First-principles data

Mo2W2Se7S in Cm, -1.5% uniaxial strain along [001], other dimensions held / rVV10 / lowest optical phonon at the zone centre (negative if imaginary) 23.52 cm⁻¹
B11 TiAg in P4/nmm / HSE06 hybrid DFT / lowest optical phonon at the zone centre (negative if imaginary) 88.26 cm⁻¹
MoPt2-type VPt2 in Immm, -1.5% biaxial strain in the (010) plane / HSE06 hybrid DFT / lowest optical phonon at the zone centre (negative if imaginary) 110.7 cm⁻¹
NaCl-type indium monoselenide, +1.5% biaxial strain in the (001) plane / HSE06 hybrid DFT / lowest optical phonon at the zone centre (negative if imaginary) 64.47 cm⁻¹
Sc3Ni2Cd in P4/mmm / HSE06 hybrid DFT / lowest optical phonon at the zone centre (negative if imaginary) 78.56 cm⁻¹
Cu6MgAl in P-6m2 / PET-OMAD-S (machine-learned potential) / lowest optical phonon at the zone centre (negative if imaginary) 103.6 cm⁻¹
K3H2Br in P-3m1 / DFT-LDA / lowest optical phonon at the zone centre (negative if imaginary) 66.21 cm⁻¹
Hg2GeSiAs4 in I-4, -1% uniaxial strain along [001] / PET-OMat-S (machine-learned potential) / lowest optical phonon at the zone centre (negative if imaginary) 24.15 cm⁻¹
KTlI2 in R3m, +4.5% uniaxial strain along [11-20] / PET-OMat-S (machine-learned potential) / lowest optical phonon at the zone centre (negative if imaginary) 30.96 cm⁻¹
Cd3Hg5S6Se2 in P3m1 / PET-OMat-S (machine-learned potential) / lowest optical phonon at the zone centre (negative if imaginary) 15.00 cm⁻¹
Mn3Ga2Al in Cmmm, +1.5% shear strain between [010] and [001] / PET-OMat-S (machine-learned potential) / lowest optical phonon at the zone centre (negative if imaginary) 147.9 cm⁻¹
AgH3N3C3O3Cl in R3m / MACE-MPA-0 (machine-learned potential) / lowest optical phonon at the zone centre (negative if imaginary) 41.07 cm⁻¹
ScCu2Ga4 in R-3m / SevenNet-0 (machine-learned potential) (remark: doubtful: it relaxed to a cell whose proportions differ from the given one's by over 8%) / lowest optical phonon at the zone centre (negative if imaginary) 61.35 cm⁻¹
V5Cu in Cmmm / PET-MAD-S 1.6 (machine-learned potential) / lowest optical phonon at the zone centre (negative if imaginary) 128.9 cm⁻¹
Zn3Al in Pm-3m / PET-OMat-S (machine-learned potential) / lowest optical phonon at the zone centre (negative if imaginary) 98.68 cm⁻¹
β-tin, +2% biaxial strain in the (110) plane, other dimensions held / HSE06 hybrid DFT / lowest optical phonon at the zone centre (negative if imaginary) 46.26 cm⁻¹
Fe6Pd5Ni in Immm / MACE-MPA-0 (machine-learned potential) / lowest optical phonon at the zone centre (negative if imaginary) 80.66 cm⁻¹
ZnScAlSe3Te in P1, on the lattice of ZnGaAlSe3Te / GGA-PBEsol / lowest optical phonon at the zone centre (negative if imaginary) 55.50 cm⁻¹ / mean electronic relative permittivity 8.063 / long-wavelength refractive index (mean over directions) 2.840
NaCu2VSe4 in P-42m, on the lattice of AgCu2VSe4 / HISS+SOC / lowest optical phonon at the zone centre (negative if imaginary) 22.38 cm⁻¹
Mo2RuNi in I4/mmm / GGA-PBEsol / lowest optical phonon at the zone centre (negative if imaginary) 170.1 cm⁻¹ / resistivity from phonons at 300 K (in the basal plane) 8.691 μΩ cm / resistivity from phonons at 300 K (along c) 11.22 μΩ cm / electron-phonon coupling constant λ 0.419 / electrons' mean free path at 300 K 9.361 nm
In2Al5As6Sb in R3m / r2SCAN meta-GGA / lowest optical phonon at the zone centre (negative if imaginary) 28.29 cm⁻¹
Y2PdAg in P4/mmm / r2SCAN meta-GGA / lowest optical phonon at the zone centre (negative if imaginary) 81.52 cm⁻¹
YIrSi3 in I4mm / rev-vdW-DF2 / lowest optical phonon at the zone centre (negative if imaginary) 107.9 cm⁻¹
Co4ZrTaSi4 in Cmmm / r2SCAN meta-GGA / lowest optical phonon at the zone centre (negative if imaginary) 103.4 cm⁻¹
LaLiSTe in R-3m, +1.5% biaxial strain in the (10-10) plane / r2SCAN meta-GGA / lowest optical phonon at the zone centre (negative if imaginary) 52.61 cm⁻¹
ZrNbPt2Pd4 in P4/mmm / SevenNet-0 (machine-learned potential) / lowest optical phonon at the zone centre (negative if imaginary) 63.35 cm⁻¹
carbon ditelluride (CTe2) in Pa-3, at 1.5 GPa / PET-OMat-S+D3(BJ) (machine-learned potential) / lowest optical phonon at the zone centre (negative if imaginary) 14.46 cm⁻¹
Ag2Zn2AlGaTe6 in P1 / GGA-PBEsol / lowest optical phonon at the zone centre (negative if imaginary) 32.38 cm⁻¹
chalcopyrite zinc tin phosphide / r2SCAN meta-GGA / lowest optical phonon at the zone centre (negative if imaginary) 86.20 cm⁻¹ / mean lattice thermal conductivity at 300 K 37.66 W/(m K) / lattice thermal conductivity across the c axis at 300 K 37.09 W/(m K) / lattice thermal conductivity along the c axis at 300 K 38.81 W/(m K) / mean lattice thermal conductivity at 300 K with a single isotope of each element 43.22 W/(m K) [measured: thermal conductivity = 4.2 W/(m K) (polycrystal, 300 K, flash thermal diffusivity)]
MgRh2PdB in P4/mmm / SevenNet-l3i5 (machine-learned potential) / lowest optical phonon at the zone centre (negative if imaginary) 74.10 cm⁻¹
Co2RhNi3Mg6 in Immm, +2% biaxial strain in the (001) plane / GGA-PBEsol / lowest optical phonon at the zone centre (negative if imaginary) 64.19 cm⁻¹
In3AlPAs3 in Pmm2 / r2SCAN meta-GGA / lowest optical phonon at the zone centre (negative if imaginary) 49.41 cm⁻¹